K4SnO4 (P-1, triclinic) was studied in r2SCAN, where its E above hull equals 0.0 meV atom⁻¹, its cohesion energy equals 3.68 eV per atom, its crystal density equals 3.13 g/cm³ and its DFT+SOC formation energy equals -1.674 eV per atom. Measurements on K4SnO4 (P-1) find a density of 3.12 g/cm³.

Within r2SCAN, AcPaMoO6 (Pc, monoclinic) is found to have an E above hull of 232 meV atom⁻¹, a cohesion energy of 6.72 eV per atom, a crystal density of 9.04 g/cm³ and a DFT+SOC formation energy of -3.107 eV per atom.

Cu2Zn3(SO4)2(OH)6·4H2O (P-1, triclinic) was studied in r2SCAN+U, where its E above hull equals 0.0 meV atom⁻¹ and its crystal density equals 3.21 g/cm³.

quadruple perovskite CaCu3Mn4O12 was studied in r2SCAN, where its E above hull equals 0.0 meV atom⁻¹, its cohesion energy equals 4.85 eV per atom and its crystal density equals 5.76 g/cm³.

TlCoF4 (C2/c) was studied in r2SCAN+U, where its E above hull equals 54 meV atom⁻¹, its crystal density equals 6.45 g/cm³ and its DFT+SOC formation energy equals -2.110 eV per atom.

ThSe2I2 (P-1, triclinic) was studied in r2SCAN+rVV10, where its E above hull equals 0.0 meV atom⁻¹, its cohesion energy equals 4.27 eV per atom, its crystal density equals 5.75 g/cm³ and its DFT+SOC formation energy equals -1.328 eV per atom.

Within r2SCAN+rVV10, C5H18CeClO10 (P-1, triclinic) is found to have an E above hull of 47 meV atom⁻¹, a cohesion energy of 4.36 eV per atom and a crystal density of 2.20 g/cm³.

MnFe2Sb2(PO4)6 (R-3, rhombohedral) was studied in r2SCAN+U, where its E above hull equals 0.0 meV atom⁻¹, its crystal density equals 3.69 g/cm³ and its DFT+SOC formation energy equals -2.206 eV per atom.

La3Ti3O8Se2 (P21/m) was studied in r2SCAN+U, where its E above hull equals 0.0 meV atom⁻¹ and its crystal density equals 5.50 g/cm³.

Within r2SCAN+U+rVV10, Mn2(OH)2BrCl (P3m1, trigonal) is found to have an E above hull of 23 meV atom⁻¹ and a crystal density of 3.84 g/cm³.

Within r2SCAN+U, Rb2Ce3O6 (C2/m, monoclinic) (remark: One compound that might be among its lowest competing phases, Ce16O27 (from the Materials Project, space group P1, with 86 atoms in its primitive cell), went uncalculated, so the energy above the hull may be too low) is found to have an E above hull of 32 meV atom⁻¹.

NaMg2CoH8 (P-3m1) was studied in r2SCAN, where its E above hull equals 32 meV atom⁻¹, its cohesion energy equals 2.58 eV per atom and its crystal density equals 1.93 g/cm³.

BaSr2PbCl8 (Pmmm, orthorhombic) was studied in r2SCAN+rVV10, where its E above hull equals 23 meV atom⁻¹, its cohesion energy equals 4.21 eV per atom, its crystal density equals 3.83 g/cm³ and its DFT+SOC formation energy equals -2.540 eV per atom.

Within r2SCAN, BaB2Se4 (I4/m, tetragonal) is found to have an E above hull of 56 meV atom⁻¹, a cohesion energy of 4.32 eV per atom and a crystal density of 4.68 g/cm³.

Within r2SCAN+U, TlNpVO6 (C2, monoclinic) is found to have an E above hull of 20 meV atom⁻¹ and a crystal density of 5.93 g/cm³.

La7IrI12 (R-3) was studied in r2SCAN+rVV10, where its E above hull equals 16 meV atom⁻¹, its cohesion energy equals 4.32 eV per atom, its crystal density equals 5.43 g/cm³ and its DFT+SOC formation energy equals -1.576 eV per atom.